{"compound": "KO₁₀Sr₂Ta₃", "space_group": "P4/mmm, #123", "method": "r²SCAN shifted to the HSE06 gap", "index of refraction at 589 nm for light polarized perpendicular to the c-axis": 1.95, "real part of the refractive index for E ∥ c at 589 nm": 2.01}
{"compound": "Sc2GeO5", "space_group": "C2/c", "method": "r²SCAN, quasi-harmonic to first order", "direction-averaged linear expansion coefficient α_L(300 K) computed with the r2SCAN functional [ppm/K]": 4.1, "mean linear CTE (300–1000 K, r2SCAN) [ppm/K]": 5.5, "r2SCAN Grüneisen parameter γ at 300 K": 0.77, "isochoric temperature derivative of pressure at 300 K from r2SCAN [MPa/K]": 1.84}
{"compound": "ordered ZnTe₀.₈S₀.₂", "space_group": "Imm2, #44", "method": "r²SCAN+rVV10", "average on-site force constant of Zn [N/m]": 92, "average on-site force constant of Te [N/m]": 133, "average on-site force constant of S [N/m]": 124}
{"compound": "InAl2P2As", "space_group": "I-4m2", "method": "LDA", "computed smallest direct gap [eV]": 1.590}
{"compound": "Co₂Ti₃Zn", "space_group": "P4/mmm, #123", "method": "LDA", "electronic DOS in a window of about ±0.2 eV centered on the Fermi energy [states/eV per atom]": 1.013}
{"compound": "Cu₃N (copper nitride)", "space_group": "P6₃22, #182", "method": "AM05", "volume per atom [Å3/atom]": 11, "observed": "Cu3N (Pm-3m): volume = 13.87 Å³/atom (diffraction)"}
{"compound": "Cu₅W", "space_group": "P6̄2m, #189", "method": "PET-OMAD-S (machine-learned potential)", "volume per atom [Å3/atom]": 12}
{"compound": "Au₂Cu₃", "space_group": "I4/mmm, #139", "system": "(101) face, film thickness 9.0 Å", "method": "rMS-RPBEl", "electronic DOS in a window of about ±0.2 eV centered on the Fermi energy [states/eV per atom]": 0.290}